Computed values

- VMnNi₂ (I4/mmm, No. 139): r²SCAN+rVV10 (remark: doubtful) mean density of states in a window of roughly ±0.2 eV centred on EF 0.554 states/eV per atom, mean Fermi velocity ⟨vF⟩ 3.876 10⁵ m/s, spin polarization around the Fermi energy -42.20 %, max. atomic spin moment ms 3.124 μ_B
- Cu₂TiTe₃ (Pmmn, No. 59): r²SCAN+rVV10 mean atomic volume 26 Å³ per atom; vs experimental value: Cu2TiTe3 (C2/m): volume = 23.34 Å³/atom (diffraction)
- amorphous Ge₅₀Te₃₅Sb₁₀Sn₅: r²SCAN+rVV10 (remark: a learned potential made the glass) vibrational specific heat (harmonic, T = 500 K) 0.248 J/(g K), vibrational specific heat (harmonic, T = 600 K) 0.249 J/(g K)
- Ca₄PtN (C2/c, No. 15): r2SCAN volume-specific absorption cross-section σ_abs/V of a small sphere in H₂O (400–700 nm) 28 μm²/μm³, volume-specific absorption cross-section σ_abs/V of a small sphere in H₂O (700–1350 nm) 13 μm²/μm³
- NaScAt₄ (P2/m, No. 10): r²SCAN+rVV10 CB effective mass mn* within the layers 0.77 m0, conduction-band density-of-states effective mass 5.1 m0, conduction-band effective DOS at 300 K 2.9e+20 per cm³, energy offset of the second conduction band from the first 0.60 eV, mh 0.78 m0, in-plane hole effective mass 0.59 m0
- Ti5Ta (P-62m): HSE06 (remark: doubtful: it includes the strain energy of another functional's geometry) formation energy per atom 0.1 eV/atom
- C₁₅H₁₂Br₂N₂O₃ (Cc, No. 9): r²SCAN+rVV10 E_hull 325 meV/atom, cohesive energy (E_coh) 4.98 eV/atom, ρ 1.97 g cm⁻³
- UHSBr (R3m): r²SCAN+rVV10 effective mass of electrons in the (001) plane 4.1 m0
- Fr2Li3I2Br3 (C2/m): PBEsol mean atomic volume 34 Å³ per atom
- Ti₃Pd₅ (P4/mmm, No. 123), Sr on the Ti site (next to 10 Pd and 4 Ti), 1 in 12: r2SCAN mean density of states in a window of roughly ±0.4 eV centred on EF 0.727 states/eV per atom
- Rb2Ag2ZrSe4 (C222): r²SCAN+rVV10 barycentre of the filled part of the Se 4p band referenced to the valence band edge Ev -2.11 eV
- MnFe₇ (I4/mmm, No. 139), (104) face: r2SCAN surface energy 2.4 J m⁻²
- NaBr·2H₂O (P2₁/c, No. 14), positive charge carriers (holes): HSE06 + spin-orbit coupling (remark: The holes are so heavy that they may hop rather than move in bands, which the calculation assumes) Seebeck coefficient at 300 K and a carrier concentration of 1e+18 cm⁻³ 739 uV/K, Seebeck coefficient at 300 K and a carrier concentration of 1e+19 cm⁻³ 540 uV/K, Seebeck coefficient at 300 K and a carrier concentration of 1e+20 cm⁻³ 342 uV/K, Seebeck coefficient at 300 K and a carrier concentration of 1e+21 cm⁻³ 146 uV/K
- MgRhSi₂ (Cmcm, No. 63): r2SCAN number of electrons in occupied 4d states per Rh atom 8.5, EF-referenced center of mass of the occupied Rh 4d partial DOS -3.71 eV, number of electrons in occupied 3p states per Si atom 3.0, EF-referenced center of mass of the occupied Si 3p partial DOS -4.14 eV
- amorphous Se₆₁Sb₂₇Si₁₂: r²SCAN with HSE06's shift (remark: a learned potential made the glass; this method failed a lab check: Tauc gap, between like materials) calculated Tauc-plot optical bandgap 1.636 eV
- InAu₃ (Fm3̄m, No. 225): PBEsol+SOC mean density of states in a window of roughly ±0.4 eV centred on EF 0.303 states/eV per atom
- lithium manganese borate (LiMnBO₃) (P6̄, No. 174): r²SCAN+U √⟨u_c²⟩ of Li at 298 K 0.117 Å, root-mean-square displacement of lithium perpendicular to the c axis at 298 K 0.101 Å, √⟨u_c²⟩ of Mn at 298 K 0.094 Å, root-mean-square displacement of manganese perpendicular to the c axis at 298 K 0.087 Å, √⟨u_c²⟩ of B at 298 K 0.085 Å, root-mean-square displacement of boron perpendicular to the c axis at 298 K 0.076 Å
- half-Heusler TiCoSb (F-43m): r²SCAN with HSE06 band edges p-type doping limit above the VBM -0.03 eV, depth of the n-type pinning level below EC -0.31 eV
- NaLaZr₂O₆ (R3, No. 146), on the lattice of NaLaTi2O6: HSE06 calculated bandgap 5.8 eV
- Nd₅BiTe₄ (Immm, No. 71), neutral vacant Te site, Te-rich: r²SCAN+rVV10 energy of formation 4.1 eV
- CsSb₂ (C2/m, No. 12): r²SCAN+rVV10 electric field gradient Vzz at Cs -10.7 ×10²¹ V/m², quadrupole asymmetry parameter for cesium 0.40, magnitude of the Cs quadrupole coupling constant 0.887 MHz, highest Cs NQR frequency 0.187 MHz
- Au₅Cu₃ (I4mm, No. 107), at 4 GPa: MACE-MPA-0 (machine-learned potential) mean atomic volume 15 Å³ per atom
- HoTl(111) (Pm3̄m)/Ge(111) (Fd3̄m) Schottky contact: r²SCAN+rVV10 with HSE06 band edges (remark: this method failed a lab check: a barrier's change between two metals on one substrate; 4f levels left out) ΦBn 0.45 eV, ΦBp 0.22 eV
- SnSe monolayer contacted by 1T-TaS₂: r²SCAN+rVV10 unrelaxed work of separation W_sep 0.354 J m⁻², interlayer spacing at the contact 3.159 Å, WF of the contact 5.192 eV